Simulation summary

Formula	Symmetry	Case	Theory	Remark	Result	experiment
MgZn2O3	P3m1	-	PET-OMAD-S (machine-learned potential)	-	lowest zone-center optical phonon frequency (negative if imaginary) 77.40 cm⁻¹; isotropically averaged linear thermal expansion coefficient (TEC) at 300 K 3.942 ppm/K; heat-capacity-weighted average of the mode Grüneisen parameters at 300 K 0.575; heat capacity at constant pressure (300 K) 117.84 J/(mol K); third-law entropy at 298.15 K 122.22 J/(mol K)	-
Ca2Lu2Sn2O	I4/mmm	-	r²SCAN	-	energy above hull (E_hull) 0.0 meV atom⁻¹; E_coh 4.70 eV per atom; DOS at the Fermi level 0.06 per eV per atom; bare Sommerfeld coefficient 1.05 mJ/(mol K²); mass per unit volume 6.51 g/cm^3; ΔH_f (incl. SOC) -1.531 eV per atom	-
NiIn2GeO6	R3	-	r2SCAN+U	-	heat capacity at constant volume (50 K) 23 J/(mol K); heat capacity at constant volume (100 K) 71 J/(mol K); heat capacity at constant volume (200 K) 148 J/(mol K); heat capacity at constant volume (298 K) 190 J/(mol K); heat capacity at constant volume (600 K) 231 J/(mol K); heat capacity at constant volume (1000 K) 243 J/(mol K)	-
AlNbO4	P2/c	-	GGA-PBEsol	-	lowest zone-center optical phonon frequency (negative if imaginary) 153.8 cm⁻¹; average high-frequency dielectric constant 5.046; isotropically averaged linear thermal expansion coefficient (TEC) at 300 K 4.343 ppm/K; heat-capacity-weighted average of the mode Grüneisen parameters at 300 K 0.903; heat capacity at constant pressure (300 K) 106.32 J/(mol K); third-law entropy at 298.15 K 86.22 J/(mol K)	AlNbO4 (C2/m): heat capacity = 98.88 J/(mol K) (polycrystal, 273 K, DSC)
TiRhPt6BeSi	I4mm	-	r2SCAN, harmonic	-	ω_upper/ω_lower of the lowest phonon gap (r2SCAN, 1 if none) 1.43; E_ZPE (r2SCAN) 36.0 meV atom⁻¹; r2SCAN vibrational entropy at 298 K 319 J/(mol K)	-
CuCoSnSe4	Imma	on the lattice of CuCoSnS4	PBEsol+DMFT	-	Sommerfeld coefficient 2.093 mJ/(mol K²)	-
amorphous Co0.49Fe0.33Nb0.18 alloy	-	-	r²SCAN	a learned potential made the glass	vibrational contribution to the entropy at 300 K 3.69 k_B per atom; E_ZPE 35.0 meV atom⁻¹	-
NpPu2N3	Immm	-	r²SCAN	-	energy above hull (E_hull) 6 meV atom⁻¹; E_coh 5.78 eV per atom; DOS at the Fermi level 0.71 per eV per atom; bare Sommerfeld coefficient 10.02 mJ/(mol K²); mass per unit volume 13.97 g/cm^3; ΔH_f (incl. SOC) -1.568 eV per atom	-
SrMnF5	C2/c	-	r2SCAN+U	-	S_vib(50 K) 22.4 J/(mol K); S_vib(100 K) 62.3 J/(mol K); S_vib(200 K) 135.8 J/(mol K); S_vib(298 K) 191.8 J/(mol K); S_vib(600 K) 303.8 J/(mol K); S_vib(1000 K) 390.6 J/(mol K)	-
Ti3Al2Sn	Cmmm	-	r²SCAN	-	energy above hull (E_hull) 38 meV atom⁻¹; E_coh 4.49 eV per atom; DOS at the Fermi level 0.54 per eV per atom; bare Sommerfeld coefficient 7.62 mJ/(mol K²); mass per unit volume 5.14 g/cm^3; ΔH_f (incl. SOC) -0.405 eV per atom	-
La2PdGa7	P4mm	-	r²SCAN	-	energy above hull (E_hull) 0.0 meV atom⁻¹; E_coh 3.89 eV per atom; DOS at the Fermi level 0.27 per eV per atom; bare Sommerfeld coefficient 6.4 mJ/(mol K²); mass per unit volume 7.19 g/cm^3	-
PdBr2	Pa-3	-	PBEsol+DMFT	-	Sommerfeld coefficient 6.402 mJ/(mol K²)	-
Fe3GaAl2	P4/mmm	-	PBEsol+DMFT	-	Sommerfeld coefficient 35.046 mJ/(mol K²)	-
ordered LaTe0.5Se0.125S0.375	R-3m	-	r2SCAN+rVV10	-	energy above hull (E_hull) 4 meV atom⁻¹; E_coh 5.61 eV per atom; DOS at the Fermi level 0.32 per eV per atom; bare Sommerfeld coefficient 1.50 mJ/(mol K²); mass per unit volume 6.27 g/cm^3; ΔH_f (incl. SOC) -2.123 eV per atom	-
BaSr2RuSb2O6	P3m1	+3% biaxial strain in the (0001) plane	PBEsol+DMFT	-	Sommerfeld coefficient 8.65 mJ/(mol K²)	-
SrCe3S6	P2_1/m	-	r2SCAN+rVV10	-	energy above hull (E_hull) 41 meV atom⁻¹; E_coh 5.66 eV per atom; DOS at the Fermi level 1.07 per eV per atom; bare Sommerfeld coefficient 25.3 mJ/(mol K²); mass per unit volume 4.51 g/cm^3	-
Ni10ZnP3	P-3m1	-	r²SCAN	-	energy above hull (E_hull) 0.0 meV atom⁻¹; E_coh 4.58 eV per atom; DOS at the Fermi level 0.46 per eV per atom; bare Sommerfeld coefficient 15.1 mJ/(mol K²); mass per unit volume 8.06 g/cm^3	-
SrPdAuIn2	P4/nmm	-	r²SCAN	-	energy above hull (E_hull) 21 meV atom⁻¹; E_coh 3.48 eV per atom; DOS at the Fermi level 0.45 per eV per atom; bare Sommerfeld coefficient 5.30 mJ/(mol K²); mass per unit volume 8.50 g/cm^3; ΔH_f (incl. SOC) -0.668 eV per atom	-
TiSn2VSe3S5	Pm	-	PBEsol+DMFT	-	Sommerfeld coefficient 46.52 mJ/(mol K²)	-
FeSbO4	Cmmm	-	r2SCAN+U	-	heat capacity at constant volume (50 K) 10.2 J/(mol K); heat capacity at constant volume (100 K) 37.8 J/(mol K); heat capacity at constant volume (200 K) 83.4 J/(mol K); heat capacity at constant volume (298 K) 109.8 J/(mol K); heat capacity at constant volume (600 K) 137.4 J/(mol K); heat capacity at constant volume (1000 K) 144.6 J/(mol K)	-
Y2Zn5Si	Cmcm	-	r²SCAN	-	energy above hull (E_hull) 0.0 meV atom⁻¹; E_coh 3.05 eV per atom; DOS at the Fermi level 0.37 per eV per atom; bare Sommerfeld coefficient 6.88 mJ/(mol K²); mass per unit volume 6.13 g/cm^3	-
MnSi2	P6_422	-	PBEsol+DMFT	-	Sommerfeld coefficient 12.759 mJ/(mol K²)	-
ZrVSi	I4/mmm	-	r²SCAN	-	energy above hull (E_hull) 13 meV atom⁻¹; E_coh 5.81 eV per atom; DOS at the Fermi level 0.42 per eV per atom; bare Sommerfeld coefficient 3.00 mJ/(mol K²); mass per unit volume 5.73 g/cm^3	-
In3GaN4	Cm	-	r²SCAN	-	equilibrium volume at 300 K 14.59 Å3/atom; density at 300 K 6.69 g/cm^3; static bulk modulus 150 GPa; bulk modulus at 0 K 146 GPa; bulk modulus at 300 K 145 GPa; C_p(300 K) 153.6 J/(mol K)	-
(110)-oriented Ni5As surface	C2/m	4.1 Å film	PBEsol+DMFT	-	Sommerfeld coefficient 65.70 mJ/(mol K²)	-
SrGa2B2O7	Cmcm	-	r²SCAN	-	heat capacity at constant volume (50 K) 36 J/(mol K); heat capacity at constant volume (100 K) 86 J/(mol K); heat capacity at constant volume (200 K) 154 J/(mol K); heat capacity at constant volume (298 K) 196 J/(mol K); heat capacity at constant volume (600 K) 257 J/(mol K); heat capacity at constant volume (1000 K) 281 J/(mol K)	-
V3B4	Immm	-	r²SCAN	-	heat capacity at constant volume (50 K) 2.1 J/(mol K); heat capacity at constant volume (100 K) 22.4 J/(mol K); heat capacity at constant volume (200 K) 73.5 J/(mol K); heat capacity at constant volume (298 K) 109.2 J/(mol K); heat capacity at constant volume (600 K) 152.6 J/(mol K); heat capacity at constant volume (1000 K) 165.9 J/(mol K)	heat capacity = 119.01 J/(mol K) (298 K)
Rb3V2Br9	P6_3/mmc	-	r2SCAN+U+rVV10	-	S_vib(50 K) 147 J/(mol K); S_vib(100 K) 312 J/(mol K); S_vib(200 K) 524 J/(mol K); S_vib(298 K) 657 J/(mol K); S_vib(600 K) 897 J/(mol K); S_vib(1000 K) 1075 J/(mol K)	-
Ba3Pd2Sn4	C2/m	-	r²SCAN	-	energy above hull (E_hull) 50 meV atom⁻¹; E_coh 3.79 eV per atom; DOS at the Fermi level 0.51 per eV per atom; bare Sommerfeld coefficient 10.80 mJ/(mol K²); mass per unit volume 6.26 g/cm^3; ΔH_f (incl. SOC) -0.748 eV per atom	-
EuZnAsF	P4/nmm	-	r²SCAN	-	S_vib(50 K) 18.0 J/(mol K); S_vib(100 K) 52.8 J/(mol K); S_vib(200 K) 107.2 J/(mol K); S_vib(298 K) 144.0 J/(mol K); S_vib(600 K) 211.6 J/(mol K); S_vib(1000 K) 262.4 J/(mol K)	-
HfPt2Ni	P4/mmm	-	PBEsol+DMFT	-	Sommerfeld coefficient 2.012 mJ/(mol K²)	-
CaPt5Si3	Cmcm	-	r²SCAN	-	energy above hull (E_hull) 81 meV atom⁻¹; E_coh 5.79 eV per atom; DOS at the Fermi level 0.32 per eV per atom; bare Sommerfeld coefficient 6.84 mJ/(mol K²); mass per unit volume 11.84 g/cm^3; ΔH_f (incl. SOC) -0.821 eV per atom	-